Calculated properties

formula; space group; case; theory; V/N [Å³ per atom]; experiment
V3Ta3N10; #38; +1% isotropic strain within the (001) plane; PET-OMAD-S (machine-learned potential); 12; -
ZrSeS; Pmn21; -; r2SCAN+rVV10; 25; -
CdFrSbTe3; #11; -; r2SCAN+rVV10; 39; -
ZrRh4In3; I4/mmm; -; r2SCAN; 17; -
C4H4B2N20; P-1; -; r2SCAN+rVV10; 11; volume = 12.09 Å³/atom (193 K, diffraction)
La4PdPtAl2; Pmm2; -; r2SCAN; 27; -
Cu5AgRu2; #156; under uniaxial strain of -3% in the [0001] direction; MS-B86bl; 13; -
HfZr3P4; P-3m1; -; r2SCAN; 18; -
SnCu2TeS2; #9; -; PBEsol; 22; -
IrZnCa2O6; #12; -; r2SCAN; 12; -
Cu5Ni; #155; -; PET-OMat-S (machine-learned potential); 12; -
TaNbW6; Imm2; -; PBEsol; 16; -
WZn2O5; #7; -; r2SCAN; 12; -
Cu2ZnGeS4; Ama2; +0.75% biaxial strain in the (100) plane; PBEsol; 19; -
W2PtZnS8; #132; -; HSE06+D3; 24; -
Pr7BBr12; R-3; -; r2SCAN+rVV10; 32; -
NiP2Se7; #15; -; r2SCAN+rVV10; 30; -
ULa7Tl16Cl40; #8; -; r2SCAN+rVV10; 28; -
GaAuTe2; #122; under uniaxial strain of +1.2% in the [110] direction; MACE-MPA-0 (machine-learned potential); 31; -
MgSnTeO6; P321; -; r2SCAN; 12; -
Ca3FeRuS8; R3m; -; r2SCAN; 22; -
PbSiC; P-3m1; -; MS1; 22; -
Hg2STe; P3m1; -; PBEsol; 30; -
NiLaGe; #129; -; PBEsol; 20; -